DFT (r2SCAN) predicts that the copper titanium antimonide CuTi2Sb3 in No. 115 has a mean atomic volume of 19.8 Å3/atom. In the lab, it shows a volume of 22.18 Å³/atom (diffraction).

DFT (r2SCAN) predicts that SrVSbO6 in P-31c has a B_0 of 104 GPa.

r2SCAN+rVV10 predicts that F-43m ZnS(110) on I4/mmm XeF2(110) has a separation work of 0.19 J m-2, a minimum atom–atom distance between film and substrate of 2.19 angstrom and a dipole-induced potential shift at the interface of 0.86 eV.

DFT (PBEsol) predicts that EuBi2O4I in No. 123 has a lowest zone-center optical phonon frequency (negative if imaginary) of 55.84 cm-1.

r2SCAN+rVV10 predicts that a film of Immm Na2PtO2 (001) on I-42d CuGaSe2 (110) has a separation work of 0.347 J m-2, a minimum atom–atom distance between film and substrate of 2.92 angstrom and a dipole-induced potential shift at the interface of -1.22 eV.

hybrid DFT (HSE06) predicts that the complex formed by a H interstitial and an Al-for-Hf substitution in hafnium oxide HfO2 in No. 29 has a total magnetisation (charge state +1) of 1 μ_B, a total magnetisation (charge state 0) of 0 μ_B and a total magnetisation (charge state -2) of 0 μ_B.

DFT (r2SCAN) gives TlNO2 in No. 152 (remark: signs depend on the cell's orientation) an electrooptic constant r41 of -2.94 pm/V and an electrooptic constant r11 of 0.90 pm/V.

r2SCAN with HSE06 band edges gives a La vacancy in layered perovskite BaLa2In2O7 (under the most favorable growth conditions for the defect) an E_form at the VBM (q = +1) of 4.07 eV, an E_form at the VBM (q = 0) of 4.44 eV, an E_form at the VBM (q = -2) of 6.30 eV and an E_form at the VBM (q = -3) of 7.29 eV.

r2SCAN+rVV10 gives F-43m BP(111)B on R3m MoS2(0001) a separation work of 0.46 J m-2, a minimum atom–atom distance between film and substrate of 3.28 angstrom and a dipole-induced potential shift at the interface of 0.22 eV.

DFT (r2SCAN) gives TaZrCo4Mo2 intermetallic in No. 115 an E_form of 0.29 eV per atom.

DFT (r2SCAN) gives SrPdNiZn intermetallic in No. 160 a ρ of 6.306 g cm⁻³, a mean NN distance of 2.606 angstrom, an a-axis length of 4.301 angstrom, a unit-cell parameter c of 15.68 angstrom and an avg. NN distance at the Pd site (6 neighbors) of 2.505 angstrom.

DFT (r2SCAN) predicts that the lanthanum iridium carbide LaIrC2 in No. 9 has a C46 of 2.8 GPa.